According to PBEsol+DMFT, Mg4Co [I4/m] has a γ of 6.155 mJ/(mol K²).
According to r2SCAN+U, Ba4Co6F19 [C2] has a S_vib at 50 K of 67 J/(mol K), a S_vib at 100 K of 229 J/(mol K), a S_vib at 200 K of 554 J/(mol K), a S_vib at 298 K of 798 J/(mol K), a S_vib at 600 K of 1270 J/(mol K) and a S_vib at 1000 K of 1633 J/(mol K).
At the PBEsol+DMFT level, V3SiO [Cmcm] shows a γ of 12.825 mJ/(mol K²).
According to a learned potential, harmonic, at constant volume, without any electrons' part, on a structure that the potential relaxed and DFT didn't, chalcopyrite magnesium silicon diphosphide (MgSiP2) [I-42d] has a constant-volume heat capacity C_V at 298 K (MLIP, harmonic approximation) of 82.0 J/(mol K).
At the PBEsol+DMFT level, PtPdSn [C2/m] shows a γ of 3.069 mJ/(mol K²).
At the r2SCAN+rVV10 level, Sn3SbSe2 [Pnma] shows a hull distance of 55 meV atom⁻¹, a cohesive energy (E_coh) of 3.37 eV atom⁻¹, a D(E_F) of 0.35 per eV per atom, a bare electronic specific heat coefficient γ of 4.98 mJ/(mol K²), a theoretical density of 6.29 g/cm^3 and a ΔE_f with SOC of -0.262 eV atom⁻¹.
According to r²SCAN, MgAu3 [I4/mmm] has a hull distance of 5 meV atom⁻¹, a cohesive energy (E_coh) of 3.40 eV atom⁻¹, a D(E_F) of 0.24 per eV per atom, a bare electronic specific heat coefficient γ of 2.24 mJ/(mol K²), a theoretical density of 14.8 g/cm^3 and a ΔE_f with SOC of -0.414 eV atom⁻¹.
At the PBEsol+DMFT level, ReFe [Pmma] (cell parameters taken from MnFe) shows a γ of 4.096 mJ/(mol K²).
According to r²SCAN, DyFe4Ge2 [P4_2/mnm] has a hull distance of 67 meV atom⁻¹, a D(E_F) of 0.50 per eV per atom, a bare electronic specific heat coefficient γ of 8.26 mJ/(mol K²), a theoretical density of 8.33 g/cm^3 and a total magnetization excluding 4f moments of 9.86 μB per formula unit.
According to r2SCAN+rVV10, VW4Se10 [R3m] has a S_vib at 50 K of 39 J/(mol K), a S_vib at 100 K of 138 J/(mol K), a S_vib at 200 K of 324 J/(mol K), a S_vib at 298 K of 458 J/(mol K), a S_vib at 600 K of 708 J/(mol K) and a S_vib at 1000 K of 897 J/(mol K).
At the r²SCAN level, Y3RhIr2ZnSn2 [Amm2] shows a hull distance of 34 meV atom⁻¹, a cohesive energy (E_coh) of 5.29 eV atom⁻¹, a D(E_F) of 0.57 per eV per atom, a bare electronic specific heat coefficient γ of 12.15 mJ/(mol K²), a theoretical density of 9.57 g/cm^3 and a ΔE_f with SOC of -0.830 eV atom⁻¹.
At the r²SCAN level, Sc3ZnAl3 [Imm2] shows a hull distance of 29 meV atom⁻¹, a cohesive energy (E_coh) of 3.93 eV atom⁻¹, a D(E_F) of 0.61 per eV per atom, a bare electronic specific heat coefficient γ of 10.08 mJ/(mol K²) and a theoretical density of 3.50 g/cm^3.
At the r²SCAN level, Ni2W(CN)8 [I4/mcm] shows a S_vib at 50 K of 25 J/(mol K), a S_vib at 100 K of 82 J/(mol K), a S_vib at 200 K of 207 J/(mol K), a S_vib at 298 K of 321 J/(mol K), a S_vib at 600 K of 572 J/(mol K) and a S_vib at 1000 K of 781 J/(mol K).
In the lab, NbGe2 (P6222) shows a Sommerfeld coefficient of 7.35 mJ/(mol K²) (by heat capacity, on a single crystal). According to r²SCAN, niobium digermanide [P6_222] has a superconducting energy gap of 0.91 meV, a relative spread of the superconducting gap of 22 %, a London penetration length of 74 nm, a superconducting coherence length of 49 nm, an electronic specific heat coefficient γ including electron-phonon enhancement of 6.8 mJ/(K² mol of formula units) and a density of states at the Fermi level for both spins of 0.57 per eV per atom.
According to PBEsol+DMFT, Ta3MoN2 [P3m1] has a γ of 7.794 mJ/(mol K²).
According to r²SCAN, Sc3IrIn3Si2 [P-62m] has a hull distance of 150 meV atom⁻¹, a cohesive energy (E_coh) of 4.61 eV atom⁻¹, a D(E_F) of 0.27 per eV per atom, a bare electronic specific heat coefficient γ of 5.67 mJ/(mol K²), a theoretical density of 6.88 g/cm^3 and a ΔE_f with SOC of -0.635 eV atom⁻¹.
At the PBEsol+DMFT level, HfZrTi2N4 [Pmmm] shows a γ of 9.232 mJ/(mol K²).
According to PBEsol+DMFT, Zr3NbC2N2 [P-6m2] has a γ of 8.160 mJ/(mol K²).
According to r²SCAN, amorphous Ca54Ti21Zr18Ni7 (remark: a learned potential made the glass; the alloy has partly unmixed) has a vibrational contribution to the entropy at 300 K of 4.75 k_B per atom and a zero-point energy (ZPE) of 24.9 meV atom⁻¹.
According to r2SCAN+rVV10, TlScTe2 [R-3m] has a S_vib at 50 K of 40.8 J/(mol K), a S_vib at 100 K of 89.2 J/(mol K), a S_vib at 200 K of 151.2 J/(mol K), a S_vib at 298 K of 189.6 J/(mol K), a S_vib at 600 K of 258.4 J/(mol K) and a S_vib at 1000 K of 309.2 J/(mol K).
According to PBEsol+DMFT, ZrNbSiC [P-6m2] has a γ of 5.000 mJ/(mol K²).
According to r²SCAN, Ag3CuRh2O6 [C2/m] has a hull distance of 0.0 meV atom⁻¹, a cohesive energy (E_coh) of 4.04 eV atom⁻¹, a D(E_F) of 0.04 per eV per atom, a bare electronic specific heat coefficient γ of 1.2 mJ/(mol K²) and a theoretical density of 7.68 g/cm^3.
According to r²SCAN, melt-quenched amorphous Co65Fe15Nb20 (remark: a learned potential made the glass; some cells are partly ordered) has a vibrational contribution to the entropy at 300 K of 3.72 k_B per atom and a zero-point energy (ZPE) of 34.7 meV atom⁻¹.
At the PBEsol+DMFT level, Ni3Sb4 [C2/m] (under an applied pressure of 7.5 GPa) shows a γ of 8.078 mJ/(mol K²).